Calculated properties

| Crystal | Space group | System | measured | Method | Remark | Result |
|---|---|---|---|---|---|---|
| cubic LaSe (100)/tetragonal CdSnAs2 (100) stack | - | - | - | r²SCAN+rVV10 with HSE06 band edges | this method failed a lab check: a barrier's change between two metals on one substrate | E_c − E_F at the interface -0.55 eV; E_F − E_v at the interface 0.74 eV |
| MnPdPtCu | F-43m, No. 216 | - | - | DFT-r2SCAN | - | partial DOS of Mn 3d states at E_F per eV and Mn atom 0.17; partial DOS of Pd 4d states at E_F per eV and Pd atom 0.12; partial DOS of Pt 5d states at E_F per eV and Pt atom 0.13; partial DOS of Cu 3d states at E_F per eV and Cu atom 0.091 |
| Cu2HgSiSTe2Se | Cm, No. 8 | +1.2% [001]/[010] shear strain | - | DFT-HSE06 | - | computed E_g 1.1 eV |
| chalcopyrite In0.5Ga0.5As | - | - | - | DFT-r2SCAN | - | mean static relative permittivity ε_s 14.7; average polar phonon energy 31 meV; mean phonon energy 20 meV |
| Sr2MnN2 | C2/m | - | - | DFT-r2SCAN | - | bulk/shear modulus ratio 1.79; v_l 4.96 km/s; S-wave velocity V_S 2.80 km/s; average sound velocity 3.12 km/s; Debye temperature 353 K; κ_min 0.85 W/mK |
| ordered In0.5GaAl0.5O3 | C2/c, No. 15 | (100) face, t_film = 9.3 Å | - | r²SCAN+rVV10 | doubtful: it includes the strain energy of another functional's geometry | surface energy σ 1.4 J/m^2 |
| Ca3CuIrO6 | C2/c | at 300 K | - | DFT-r2SCAN | - | κ_L 3.1 W/mK; k_L (no isotope scattering) 3.1 W/mK; lattice thermal conductivity including grain-boundary scattering (100 nm grains) 2.5 W/mK; thermal diffusivity α (lattice only) 1.1 mm²/s; isochoric volumetric heat capacity 2.75 MJ/(m³ K); anharmonic linewidth/frequency (heat-capacity-weighted, %) 2.9 |
| NiCu6Ge | Amm2 | - | - | DFT-PBEsol | - | near-Fermi-level density of states (DOS, window half-width ≈ 0.4 eV) 0.400 states/eV per atom |
| SrSnB2S6 | R-3, No. 148 | at a temperature of 300 K | - | DFT-r2SCAN | - | cutoff frequency for 50% of the phonon heat transport 37 cm^-1; cutoff frequency for 90% of the phonon heat transport 113 cm^-1 |
| LaY3Au4 | R-3m, No. 166 | - | - | DFT-r2SCAN | - | 400–700 nm absorption cross section per volume of a sphere in water in the small-particle limit 31 μm²/μm³; 700–1350 nm absorption cross section per volume of a sphere in water in the small-particle limit 6.8 μm²/μm³ |
| Ca2GeO4 | Pnma | N on O's site, site 4c at 0.41 0.25 0.26 | - | r²SCAN with HSE06 band edges | - | zero-phonon energy for hole capture at a centre of charge -1 2.81 eV; reorganization energy for hole capture by the q = -1 defect 1.03 eV; average phonon energy for hole capture in charge state -1 58 meV; lower-bound estimate of the Huang–Rhys parameter S for hole trapping in charge state -1 17.6; emission peak energy for radiative hole capture in charge state -1 1.78 eV |
| AgSn4 | Ccce, No. 68 | - | - | DFT-HSE06 | - | computed E_g 0.0 eV |
| Ho2O2Se | P-3m1, No. 164 | - | - | DFT-r2SCAN | - | F_vib including zero-point energy at 50 K 47 meV per atom; F_vib including zero-point energy at 100 K 44 meV per atom; F_vib including zero-point energy at 200 K 30 meV per atom; F_vib including zero-point energy at 298 K 7 meV per atom; F_vib including zero-point energy at 600 K -104 meV per atom; F_vib including zero-point energy at 1000 K -309 meV per atom |
| Au2CuAl | Fm-3m | - | - | DFT-r2SCAN | - | imaginary part of the interband dielectric function at 3 eV 12; imaginary part of the interband dielectric function at 5 eV 4.6 |
| Ti3NbIn2 | Cmmm, No. 65 | - | - | DFT-r2SCAN | - | 400–700 nm absorption cross section per volume of a sphere in water in the small-particle limit 13 μm²/μm³; 700–1350 nm absorption cross section per volume of a sphere in water in the small-particle limit 3.7 μm²/μm³ |
| BaSrPdF6 | Aea2, No. 41 | - | - | DFT-r2SCAN | - | single-axis rms displacement u_rms (Ba, 298 K) 0.097 Å; single-axis rms displacement u_rms (Sr, 298 K) 0.096 Å; single-axis rms displacement u_rms (Pd, 298 K) 0.095 Å; single-axis rms displacement u_rms (F, 298 K) 0.135 Å |
| Ca2NiRhO6 | P2_1/c, No. 14 | - | - | r²SCAN+U shifted to the HSE06 gap | - | long-wavelength refractive index 3.40; electronic contribution to the dielectric constant 11.5; n at 589 nm 2.81; zero-frequency electronic birefringence Δn(0) 0.174; double refraction for 589 nm light 0.354; direct absorption edge (α = 1 μm⁻¹) 1.12 eV |
| TaWMo2N4 | Amm2, No. 38 | - | - | DFT-PBEsol | - | lowest Γ-point phonon frequency excluding acoustic modes (imaginary reported as negative) 119.4 cm^-1; total EPC strength λ 1.033; electronic mean free path at room temperature 3.095 nm |
| LaSbS2Br2 | P2_1/c, No. 14 | - | volume 28.48 Å³/atom (diffraction) | r²SCAN+D3 | - | average volume per atom 28 Å3/atom |
| CaMo2O5(SeO3)2 | P-1, No. 2 | - | - | r²SCAN+rVV10 | - | second-order elastic constant C45 -2.9 GPa; second-order elastic constant C46 -0.9 GPa; second-order elastic constant C56 12.2 GPa |
| melt-quenched amorphous In16.7Hf8.3Sn5.6W4.2O65.3 | - | - | - | r²SCAN+rVV10 | a learned potential made the glass | mass density 7.423 g/cm^3; Young's modulus of elasticity 104.902 GPa; mean coordination of the cations 5.837; bond length averaged over all bonds 2.099 Å; energy of formation from the elements -2.320 eV atom⁻¹ |
| AsPO2F2 | P1, No. 1 | - | - | rVV10 | doubtful: the cell and its end members may not have kept one structure | AsOF–POF mixing energy (Cc endmembers as reference) -16.80 meV per atom |
| Nb2VO6 | P4_2/mnm, No. 136 | - | - | r²SCAN+U shifted to the HSE06 gap | - | computed energy difference ΔE (absorption onset minus band gap) 0.12 eV; direct absorption edge (α = 10 μm⁻¹) 1.26 eV; optical absorption coefficient for vertical transitions at a wavelength of 589 nm 40 per μm; ideal solar cell efficiency for a 0.5 μm thick absorber with direct absorption only 25.8 % |
| CoCuIn | I4mm, No. 107 | - | - | WC | - | average volume per atom 14 Å3/atom |
| MgGa2Se2S2 | R-3m, No. 166 | Se-site vacancy (VSe) | - | r²SCAN+rVV10 with HSE06 band edges | further charges may be stable | (2+/0) level relative to the valence band maximum 0.74 eV; (2+/0) level's depth below the conduction band minimum 1.64 eV; (0/−) level relative to the valence band maximum 1.82 eV; (0/−) level's depth below the conduction band minimum 0.56 eV; (−/2−) level relative to the valence band maximum 1.94 eV; (−/2−) level's depth below the conduction band minimum 0.44 eV |
| Cs3TeO4F | P-43m, No. 215 | +3% isotropic strain within the (111) plane | - | DFT-r2SCAN | without LO-TO splitting | ω_max(Γ) 789 cm^-1 |
| cubic PbS (100) on top of orthorhombic La4O4Se3 (100) | - | - | - | r²SCAN+rVV10 | - | interfacial work of separation 0.56 J/m^2; smallest cross-interface atomic separation 2.87 Å; interfacial dipole energy 0.69 eV |
| Cu6TaVSe8 | P-4m2, No. 115 | - | - | r²SCAN with spin–orbit coupling | - | VB spin splitting 0.00 meV; conduction-electron spin splitting 0.00 meV |
| Ca6PoSe5 | C2/m, No. 12 | - | - | r²SCAN+rVV10 | - | average net Bader charge per Ca atom 1.49 e; average net Bader charge per Po atom -1.39 e; average net Bader charge per Se atom -1.51 e |
| Al2SnTe | I-42d, No. 122 | - | - | HSE06+D3 | - | computed E_g 1.6 eV |
| ScMn2Al | P4mm, No. 99 | - | - | DFT-r2SCAN | - | g(E_F) 0.42 per eV per atom |
| Rb2In3 | I4/mmm | - | - | DFT-HSE06 | - | computed lowest direct bandgap 0.49 eV; computed E_g (with SOC) 0.46 eV; computed lowest direct bandgap including spin-orbit interaction 0.46 eV |